Ti10FeSb5 [I422] was studied in DFT (r2SCAN), where its E_hull equals 0.0 meV per atom, its cohesive energy Ec equals 4.54 eV atom⁻¹, its density of states at the Fermi level equals 0.74 per eV per atom, its bare electronic specific heat coefficient γ equals 28.0 mJ/(mol K²), its ρ_calc equals 6.62 g/cc and its ΔHf (incl. SOC) equals -0.527 eV atom⁻¹.
Ba2AgZn3In4 [No. 115] was studied in DFT (r2SCAN), where its E_hull equals 55 meV per atom, its cohesive energy Ec equals 2.48 eV atom⁻¹, its density of states at the Fermi level equals 0.46 per eV per atom, its bare electronic specific heat coefficient γ equals 10.9 mJ/(mol K²) and its ρ_calc equals 6.65 g/cc.
Y5Mn2Te2 [No. 63] was studied in r²SCAN+rVV10, where its E_hull equals 15 meV per atom, its cohesive energy Ec equals 4.47 eV atom⁻¹, its density of states at the Fermi level equals 0.51 per eV per atom, its bare electronic specific heat coefficient γ equals 10.89 mJ/(mol K²), its ρ_calc equals 5.67 g/cc and its ΔHf (incl. SOC) equals -0.726 eV atom⁻¹.
Within DFT (r2SCAN), La9Sn3C2 [P-3m1] is found to have an E_hull of 0.0 meV per atom, a cohesive energy Ec of 4.92 eV atom⁻¹, a density of states at the Fermi level of 0.76 per eV per atom, a bare electronic specific heat coefficient γ of 25.2 mJ/(mol K²), a ρ_calc of 6.58 g/cc and a ΔHf (incl. SOC) of -0.605 eV atom⁻¹.
Within DFT (r2SCAN), SrEuZrTiO6 [No. 216] is found to have an E_hull of 51 meV per atom, a cohesive energy Ec of 6.62 eV atom⁻¹, a density of states at the Fermi level of 0.08 per eV per atom, a bare electronic specific heat coefficient γ of 1.8 mJ/(mol K²) and a ρ_calc of 6.06 g/cc.
Within DFT (r2SCAN), Co8In [No. 139] is found to have an E_hull of 99 meV per atom, a cohesive energy Ec of 4.37 eV atom⁻¹, a density of states at the Fermi level of 0.59 per eV per atom, a bare electronic specific heat coefficient γ of 12.60 mJ/(mol K²) and a ρ_calc of 9.16 g/cc.
Mn2FeAs2 [No. 72] was studied in DFT (r2SCAN), where its E_hull equals 44 meV per atom, its cohesive energy Ec equals 3.69 eV atom⁻¹, its density of states at the Fermi level equals 0.21 per eV per atom, its bare electronic specific heat coefficient γ equals 2.50 mJ/(mol K²) and its ρ_calc equals 6.14 g/cc.
Within DFT (r2SCAN), Rh2SiBi [Pmc21] is found to have an E_hull of 219 meV per atom, a cohesive energy Ec of 4.86 eV atom⁻¹, a density of states at the Fermi level of 0.20 per eV per atom, a bare electronic specific heat coefficient γ of 1.88 mJ/(mol K²), a ρ_calc of 10.44 g/cc and a ΔHf (incl. SOC) of -0.358 eV atom⁻¹.
Within DFT (r2SCAN), ThHf2N4 [No. 63] is found to have an E_hull of 0.0 meV per atom, a cohesive energy Ec of 7.30 eV atom⁻¹, a density of states at the Fermi level of 0.016 per eV per atom, a bare electronic specific heat coefficient γ of 0.28 mJ/(mol K²), a ρ_calc of 11.52 g/cc and a ΔHf (incl. SOC) of -1.900 eV atom⁻¹.
Zr4AgZn3 [No. 123] was studied in DFT (r2SCAN), where its E_hull equals 63 meV per atom, its cohesive energy Ec equals 3.96 eV atom⁻¹, its density of states at the Fermi level equals 0.98 per eV per atom, its bare electronic specific heat coefficient γ equals 18.48 mJ/(mol K²) and its ρ_calc equals 7.36 g/cc.
Within DFT (r2SCAN), monoclinic UFeGe is found to have an E_hull of 0.0 meV per atom, a cohesive energy Ec of 4.98 eV atom⁻¹, a density of states at the Fermi level of 0.57 per eV per atom, a bare electronic specific heat coefficient γ of 4.05 mJ/(mol K²), a ρ_calc of 11.28 g/cc and a ΔHf (incl. SOC) of -0.322 eV atom⁻¹. Experimentally, UFeGe (P21/m) has a Sommerfeld coefficient of 12 mJ/(mol K²) (roughly, from 2 to 7 K, from the heat capacity, on a pressed powder).
Within DFT (r2SCAN), AgIn2 [No. 141] is found to have an E_hull of 43 meV per atom, a cohesive energy Ec of 2.58 eV atom⁻¹, a density of states at the Fermi level of 0.37 per eV per atom, a bare electronic specific heat coefficient γ of 2.61 mJ/(mol K²) and a ρ_calc of 8.30 g/cc.
Within DFT (r2SCAN), Ca2Pt4GeAs3 [No. 115] is found to have an E_hull of 123 meV per atom, a cohesive energy Ec of 4.72 eV atom⁻¹, a density of states at the Fermi level of 0.58 per eV per atom, a bare electronic specific heat coefficient γ of 13.6 mJ/(mol K²), a ρ_calc of 10.07 g/cc and a ΔHf (incl. SOC) of -0.765 eV atom⁻¹.
Within DFT (r2SCAN), NiRuP [P4/nmm] is found to have an E_hull of 8 meV per atom, a cohesive energy Ec of 5.36 eV atom⁻¹, a density of states at the Fermi level of 0.41 per eV per atom, a bare electronic specific heat coefficient γ of 2.91 mJ/(mol K²) and a ρ_calc of 8.25 g/cc.
V2Pd6Cu [No. 69] was studied in DFT (r2SCAN), where its E_hull equals 13 meV per atom, its cohesive energy Ec equals 4.45 eV atom⁻¹, its density of states at the Fermi level equals 0.61 per eV per atom, its bare electronic specific heat coefficient γ equals 12.96 mJ/(mol K²) and its ρ_calc equals 10.4 g/cc.
Within DFT (r2SCAN), BaNi2InSn [No. 129] is found to have an E_hull of 134 meV per atom, a cohesive energy Ec of 3.69 eV atom⁻¹, a density of states at the Fermi level of 0.78 per eV per atom, a bare electronic specific heat coefficient γ of 9.20 mJ/(mol K²), a ρ_calc of 7.28 g/cc and a ΔHf (incl. SOC) of -0.296 eV atom⁻¹.